MnCo$_4$Ni$_4$ (space group I4/mmm, tetragonal) by r²SCAN -> net magnetic moment 1.52 μB per atom
triple perovskite Ba$_3$CoTa$_2$O$_9$ by HSE06 -> net magnetic moment 0.20 μB per atom [experimental value: saturation moment per atom = 0.1033 μB (hexagonal (trigonal) triple perovskite, powder, 2.1 K, magnetisation isotherm)]
CsBaPuCl$_6$ (space group P-31c, trigonal) by r2SCAN+U -> net magnetic moment 0.56 μB per atom
CoPtBe$_2$ (space group Fm-3m, cubic) by r²SCAN -> net magnetic moment 0.00 μB per atom